Calculations on interstitial hydrogen in cubic Ni₂Sc₂O₇ (space group No. 227) (μ_i fixed by the host's decomposition phases) with r2SCAN with HSE06 band edges yield a defect formation energy at mid-gap of 0.47 eV.
With r2SCAN meta-GGA, we obtain for cubic Fe₂MnSi (space group No. 216) a volume per atom of 11.8 Å³ per atom. As measured, Fe2MnSi (Fm-3m) has a volume of 10.92 Å³/atom (diffraction).
With r2SCAN meta-GGA, we obtain for cubic ZnMnCr₄Se₈ (space group No. 216) a formation enthalpy of -0.88 eV atom⁻¹.
With r2SCAN meta-GGA, we obtain for orthorhombic Sc₃CoSb₂ (space group No. 62) a maximum on-site magnetic moment of 0.72 μ_B, a μ_0M_s of 0.00 T, an absolute spin polarisation at the Fermi level of 0.00 % and a magnetic energy difference ΔE = E_other − E_FM (lowest-energy other order) of -6 meV per magnetic atom.
With r2SCAN meta-GGA, we obtain for monoclinic Bi₆Zn₂Ru₈O₂₇ (space group No. 5) a μ_0M_s of 0.001 T and a spin polarization ratio at the Fermi level of -55 %.
Calculations on cubic TaNiGa (space group No. 216) with PET-OMat-S (machine-learned potential) yield a lowest optical phonon frequency at Γ (imaginary shown as negative) of 197.1 cm⁻¹.
With r2SCAN meta-GGA, we obtain for monoclinic BaLa₂TeO₇ (space group No. 14) a ratio of bulk to shear moduli (K/G) of 1.74, a longitudinal speed of sound of 4.97 km s⁻¹, a sound velocity v_T (shear mode) of 2.84 km s⁻¹, an average sound speed v_avg of 3.15 km s⁻¹, a characteristic Debye temperature Θ of 382 K and a minimum lattice thermal conductivity of 0.98 W/m-K.
Calculations on Ag2Mo3O9(SeO3) (space group P21/c) with r2SCAN meta-GGA yield a formation enthalpy of -1.56 eV atom⁻¹.